DFT results

Task: estimate the r2SCAN+rVV10 result for BaSnSb (P-6m2).
Answer: number of electrons in occupied 5p states per Ba atom 6.0, occupied Ba 5p band center relative to the Fermi level -14.18 eV, number of electrons in occupied 5s states per Sn atom 1.7, occupied Sn 5s band center relative to the Fermi level -6.92 eV, number of electrons in occupied 5p states per Sn atom 2.9 and occupied Sn 5p band center relative to the Fermi level -2.61 eV

Q: What does HSE06+BSE give for rhombohedral BrHILa (R3m) (P = 1 GPa) (remark: doubtful)?
A: The binding energy of the first direct exciton is 0.441 eV, the lowest bright exciton energy is 3.978 eV and the real part of the complex refractive index at 589 nm with excitonic effects is 2.377.

Q: What does r2SCAN+rVV10 give for amorphous Hf89La11 oxynitride with 5% N (remark: a learned potential made the glass)?
A: The ρ is 9.17 g/cc.

Task: estimate the r2SCAN shifted to the HSE06 gap result for rhombohedral B2EuO6Zr (R-3).
Answer: n∞ 1.86, high-frequency dielectric constant ε∞ 3.47, index of refraction at 589 nm 1.96, long-wavelength birefringence 0.024, optical anisotropy Δn (589 nm) 0.018 and direct optical absorption onset E_onset at 1 μm⁻¹ 2.67 eV

Q: What does r2SCAN+rVV10 give for C14H8S4 (P-1)?
A: The electron band mass is 4.50 m0.

Task: estimate the HSEsol result for tetragonal intermetallic Ti3Fe2Zn (P4/mmm) (P = 7.5 GPa).
Answer: frequency of the lowest Γ-point optical mode (negative values denote imaginary frequencies) 123.8 cm⁻¹

Task: estimate the r²SCAN result for orthorhombic SrY2MnN4 (strontium yttrium manganese nitride) (Cmcm).
Answer: enthalpy of formation -1.33 eV atom⁻¹

Task: estimate the r²SCAN result for tetragonal Sc2MgMnC (scandium magnesium manganese carbide) (P4/mmm).
Answer: logarithmic volume derivative of the magnetic moment 0.82 and bulk modulus −V(∂P/∂V) 90.9 GPa

Q: What does r²SCAN give for orthorhombic AsAu2RbS4 (I222)?
A: The hole effective mass (harmonic mean over directions) is 0.734 m0.

Task: estimate the r²SCAN result for the monoclinic CdCu2GeS3Se(001) surface (Cm).
Answer: surface energy γ 0.36 J/m^2

Task: estimate the r²SCAN result for hexagonal intermetallic La6FeSn2 (P-62m).
Answer: net magnetic moment μ 0.00 μB/atom

Task: estimate the r2SCAN with spin–orbit coupling result for monoclinic Au2K2P2Se6 (C2/m) (remark: The undoped crystal's own electrons and holes change the coefficient by 10 μV/K or more up to 10¹⁸ per cm³ at 900 K, and the second set's often at heavier doping and lower temperature too. Those values hang on the gap, and on giving electrons and holes the same relaxation time. r2SCAN usually makes a gap too narrow. HSE06 gives these bands a gap of 1.74 eV).
Answer: Seebeck coefficient S of the undoped material in its most conductive direction at 600 K -522 μV/K, Seebeck coefficient S of the undoped material in its most conductive direction at 900 K -391 μV/K, Seebeck coefficient S of the undoped material at 600 K along the axis of second-highest conductivity -631 μV/K, Seebeck coefficient S of the undoped material at 900 K along the axis of second-highest conductivity -474 μV/K, undoped Seebeck coefficient along the third-best conducting direction at 600 K -424 μV/K and undoped Seebeck coefficient along the third-best conducting direction at 900 K -235 μV/K

Q: What does an optimally tuned hybrid (PBE-based, with a spin-orbit correction) give for triclinic KSbSe2 (P-1)?
A: The theoretical smallest vertical gap minus fundamental gap at the optimally tuned hybrid level is 0.02 eV.

Experimentally, CTlZr2 (P63/mmc) has a density of 9.17 g/cm³ (M2AX (211 MAX phase), theoretical density from lattice parameters).
Task: estimate the r²SCAN result for CTlZr2 MAX phase.
Answer: modulus of rigidity 82.4 GPa, Young's modulus 203 GPa, Poisson's coefficient ν 0.23, mass density 8.93 g/cc, bulk modulus −V(∂P/∂V) 125 GPa and elastic anisotropy (universal index) 0.17

Q: What does r²SCAN give for hexagonal intermetallic Zr6ZnSn2 (P-62m)?
A: The reflectance at 450 nm is 41 %, the reflectance at 550 nm is 48 %, the reflectance at 633 nm is 55 % and the reflectance at 650 nm is 55 %.

Task: estimate the PET-OMat-S (machine-learned potential) result for B2 CoFe (Pm-3m) (-3% biaxial strain in the (111) plane) (remark: doubtful: this method may have relaxed the cell to another structure than the given one).
Answer: frequency of the lowest Γ-point optical mode (negative values denote imaginary frequencies) 254.6 cm⁻¹

Q: What does r²SCAN give for monoclinic Ba2PtGe (barium platinum germanide) (P2_1/m)?
A: The ε2^inter(0.5 eV) is 26, the ε2^inter(0.75 eV) is 12, the ε2^inter(1 eV) is 15, the ε2^inter(1.25 eV) is 20, the ε2^inter(1.5 eV) is 15 and the ε2^inter(2 eV) is 10.

Q: What does r2SCAN+SOC give for hexagonal intermetallic Hf6PtAl2 (P-62m) (-3% (11-20) biaxial strain)?
A: The D(E) averaged from about 0.2 eV below to about 0.2 eV above EF is 0.727 states/eV per atom, the strain-induced change in total energy is 27.63 meV atom⁻¹ and the avg. in-plane stress (+ = tension) is -7.580 GPa.

Q: What does HISS give for rhombohedral BNZr3 (R-3) (in the Zr3CN lattice)?
A: The D(E) averaged from about 0.2 eV below to about 0.2 eV above EF is 0.480 states/eV per atom.

Q: What does r2SCAN+rVV10 give for rhombohedral Br12La7N (R-3)?
A: The number of electrons in occupied 5d states per La atom is 1.8, the occupied La 5d band center relative to the Fermi level is -3.05 eV, the number of electrons in occupied 4f states per La atom is 0.2, the occupied La 4f band center relative to the Fermi level is -2.96 eV, the number of electrons in occupied 2p states per N atom is 3.9 and the occupied N 2p band center relative to the Fermi level is -3.30 eV.

Q: What does r²SCAN give for orthorhombic intermetallic VFe2Pt6 (Fmmm)?
A: The density of states at the Fermi energy is 0.57 per eV per atom.

Q: What does r²SCAN give for monoclinic CdK2N12 (C2/m)?
A: The hole Fröhlich parameter αh is 8.17 and the effective longitudinal optical phonon frequency is 29 meV.

Task: estimate the PBEsol result for cubic Rh2CuGe (rhodium copper germanide) (Fm-3m) (remark: without LO-TO splitting).
Answer: highest phonon wavenumber at q = 0 (without LO–TO splitting) 234 cm⁻¹

Q: What does LDA give for a neutral Cr interstitial in K2NaCrH6 (Fm-3m) (30-atom cell, from the pure elements) (remark: doubtful: it includes the strain energy of another functional's geometry)?
A: The defect formation enthalpy ΔHf is 3.80 eV.

Task: estimate the PBEsol, with independent particles result for orthorhombic intermetallic Mg2Hg (Pnma) (gap: HSE06, wavelength: 365, period: 100, width: 30, height: 150).
Answer: n (film, λ = 365 nm) 0.60 and imaginary part of the film's refractive index at 365 nm 3.38

Task: estimate the PBEsol result for cubic AsFrN2 (Fd-3m) (remark: without LO-TO splitting).
Answer: highest phonon wavenumber at q = 0 (without LO–TO splitting) 1060 cm⁻¹

Q: What does r2SCAN+rVV10 give for triclinic C11H9F3N2O3 (P-1)?
A: The ⟨V_Bader⟩(C) is 8.8 Å^3, the ⟨V_Bader⟩(H) is 5.9 Å^3, the ⟨V_Bader⟩(O) is 15.8 Å^3, the ⟨V_Bader⟩(N) is 11.5 Å^3 and the ⟨V_Bader⟩(F) is 15.3 Å^3.

Task: estimate the r2SCAN with spin–orbit coupling result for rhombohedral intermetallic Hf3Fe8In (R3m).
Answer: orbital contribution to the In magnetic moment with spins oriented along the c axis 0.001 Bohr magnetons and orbital moment μL of In for spins parallel to the a axis 0.002 Bohr magnetons

In the lab, F2Pb (Fm-3m) shows a highest zone-centre phonon of 257 cm⁻¹ (300 K, Raman scattering).
Q: What does r²SCAN give for β-F2Pb (remark: without LO-TO splitting)?
A: The highest phonon wavenumber at q = 0 (without LO–TO splitting) is 250 cm⁻¹.

Q: What does r2SCAN with HSE06 band edges give for a Li substitutional on Mg (LiMg) in cubic ordered Mg0.25Cd0.75O (P-43m) (at the allowed chemical potentials that minimize its formation energy) (remark: further charges may be stable)?
A: The formation energy with the Fermi level at midgap is 1.52 eV.

Task: estimate the r2SCAN with HSE06 band edges result for a Si substitutional on Al (SiAl) in tetragonal Cu2GaAlSe4 (copper gallium aluminum selenide) (I-42m) (at the allowed chemical potentials that minimize its formation energy).
Answer: charge-state +1 formation energy (EF at the VB maximum) -0.05 eV, charge-state 0 formation energy (EF at the VB maximum) 1.29 eV and charge-state -1 formation energy (EF at the VB maximum) 2.97 eV

Q: What does r2SCAN+rVV10 give for orthorhombic Cs2AgBaBr5 (cesium silver barium bromide) (Cmc2_1)?
A: The mean Bader charge on cesium atoms is 0.84 e, the mean Bader charge on silver atoms is 0.44 e, the mean Bader charge on barium atoms is 1.55 e and the mean Bader charge on bromine atoms is -0.73 e.